First-principles data

[r²SCAN] trigonal CdBiSbO6 in P312, trigonal: net magnetization = 0.0 μB/atom
[r²SCAN+rVV10] SiTe in Fm-3m: average volume per atom = 24 A^3/atom
[r²SCAN+rVV10] cubic perovskite CsMgCl3 in Pm-3m: mass density = 3.42 g/cm^3, formation energy ΔE_cp relative to the most competing phases = 13 meV per atom, cohesive energy per atom = 3.64 eV atom⁻¹; vs experimental value: CsMgCl3 (hexagonal, CsNiCl3 type, P63/mmc): density = 3.09 g/cm³ (single crystal, X-ray density)
[r²SCAN] tetragonal NbFeRa2O6 in I4/mmm, tetragonal, neutral vacant O site: change in total cell magnetization due to one vacancy = 0.00 Bohr magnetons
[an optimally tuned hybrid (PBE-based, with a spin-orbit correction)] tetragonal thorium nitride fluoride (ThNF) in P4/nmm, tetragonal: calculated lowest direct band gap minus fundamental band gap from the optimally tuned hybrid = 0.05 eV
[r²SCAN+U] monoclinic MoTaO4 in P21/c, monoclinic: ΔE_f = -2.7 eV atom⁻¹
[r²SCAN] tetragonal GaPt5P in P4/mmm, tetragonal: average volume per atom = 15 A^3/atom
[HSE] monoclinic Ba2KSbS4 in Cm, monoclinic: calculated smallest direct band-gap energy E_g,dir = 2.49 eV
[r²SCAN] NbP3O10 in P1: high-frequency dielectric constant = 2.43, lowest zone-centre optical mode frequency = 17 cm-1, highest phonon frequency at Γ with the non-analytical term correction = 1450 cm-1
[GGA-PBEsol] monoclinic AlGaIn2Sc4N8 in Cm, monoclinic (remark: doubtful): CBM effective mass = 0.44 m₀
[r²SCAN] cubic potassium hexafluorosilicate: ΔE_f = -3.4 eV atom⁻¹; vs experimental value: formation enthalpy = -2956 kJ/mol (298.15 K, National Bureau of Standards evaluated thermochemical data)
[r²SCAN] HfCu2P2 in P-3m1: mass density = 8.05 g/cm^3, formation energy ΔE_cp relative to the most competing phases = -65 meV per atom, cohesive energy per atom = 4.92 eV atom⁻¹, density of states at the Fermi energy = 0.10 per eV per atom
[r²SCAN+rVV10] tetragonal MnCs2O2 in I4/mmm, tetragonal: lowest energy among non-FM spin configurations, referenced to FM = -72 meV per magnetic atom
[r²SCAN] tetragonal cobalt dioxide (CoO2) in I4/m, tetragonal: maximum local moment m_max = 0.65 Bohr magnetons, saturation magnetization = 0.00 T, lowest energy among non-FM spin configurations, referenced to FM = -3 meV per magnetic atom
[WC] zinc telluride (ZnTe), at 2 GPa: calculated minimum direct band gap = 1.368 eV; vs experimental value: ZnTe (F-43m) at ambient pressure: band gap = 2.26 eV
[GGA-PBEsol] hexagonal niobium diboride: B_0 = 302 GPa
[r²SCAN] cubic zinc sulfide, +3% biaxial strain in the (001) plane, other dimensions held: direction-averaged hole mass m_h (harmonic mean) = 0.394 m₀, strain energy = 17.46 meV per atom, mean in-plane normal stress in the tension-positive convention = 4.522 GPa; vs experimental value: unstrained ZnS (zincblende, F-43m): hole mass = 0.59 m_e (300 K)
[r²SCAN] cubic lithium monoboride (LiB) in Fd-3m, cubic: mass density = 2.10 g/cm^3, formation energy ΔE_cp relative to the most competing phases = 416 meV per atom, cohesive energy per atom = 3.71 eV atom⁻¹
[GGA-PBEsol] hexagonal SrNaP in P-62m, hexagonal: mass density = 3.167 g/cm^3, mean NN distance = 2.988 Å, lattice parameter a = 7.604 Å, unit-cell edge length c = 4.447 Å, mean distance d_avg of the 9 nearest atoms from the P site = 3.064 Å
[r²SCAN] fluorite-type lutetium dihydride, +1.5% biaxial strain in the (001) plane: lowest ω_opt(Γ) (< 0 if imaginary) = 949.7 cm-1, phonon resistivity ρ_ph perpendicular to c at T = 300 K = 14.58 μΩ·cm, phonon contribution to the c-axis resistivity at 300 K = 15.00 μΩ·cm, EPC constant λ = 0.343, electron mean free path at 300 K = 9.659 nm; vs experimental value: unstrained LuH2 (cubic fluorite, Fm-3m): resistivity = 9.3 μΩ cm (295 K, four-probe resistivity)
[PET-OMAD-S (machine-learned potential)] rutile zinc fluoride in P42/mnm, tetragonal: orientation-averaged phonon thermal conductivity at 300 K = 7.210 W m-1 K-1, phonon thermal conductivity perpendicular to the c-axis at 300 K = 6.398 W m-1 K-1, lattice thermal conductivity κ_L along c at 300 K = 8.834 W m-1 K-1, isotopically pure lattice thermal conductivity κ_pure at 300 K, averaged over x, y and z = 7.283 W m-1 K-1
[r²SCAN] tetragonal PdBeF4 in I-4, tetragonal, temperature: 300: proportion of heat-carrying phonon scattering due to four-phonon interactions in an r2SCAN BTE calculation at 300 K = 10 %, thermal-conductivity-weighted median phonon mean free path at 300 K from r2SCAN BTE calculations = 27.6 nm
[GGA-PBE] rhombohedral CrAlO3 in R-3, rhombohedral: calculated band gap E_g = 2.3 eV
[GGA-PBEsol] hcp Ag in P63/mmc, +1% biaxial strain in the (0001) plane: room-temperature resistivity = 2 μΩ·cm; vs experimental value: unstrained Ag (cubic, Fm-3m): resistivity = 1.59 μΩ cm (293 K)
[r²SCAN] monoclinic TlCrS2O8 in C2/m, monoclinic: mass density = 4.38 g/cm^3, formation energy ΔE_cp relative to the most competing phases = -30 meV per atom, cohesive energy per atom = 4.51 eV atom⁻¹
[GGA-PBE] pyrite iridium oxide: average volume per atom = 10 A^3/atom; vs experimental value: IrO2 (P42/mnm): volume = 10.68 Å³/atom (diffraction)
[LDA] CdZnS2 in P-4m2: direction-averaged hole mass m_h (harmonic mean) = 0.296 m₀
[r²SCAN] double perovskite barium manganese tungstate in Fm-3m, cubic: mass density = 7.32 g/cm^3, formation energy ΔE_cp relative to the most competing phases = -53 meV per atom, cohesive energy per atom = 6.03 eV atom⁻¹
[GGA-PBEsol] Ni in Fm-3m, no spin: energy with respect to the ferromagnetically initialized state = 59.29 meV per Ni atom
[PBE0] rock salt lead telluride in Fm-3m, cubic: calculated band gap E_g = 1.4 eV; vs experimental value: band gap = 0.3 eV (298 K)
[GGA-PBEsol] tetragonal Pt2CrV in P4/mmm, tetragonal: net magnetization = 0.0 μB/atom
[r²SCAN+rVV10] orthorhombic In2SrSe4 in Cccm, orthorhombic: average volume per atom = 29 A^3/atom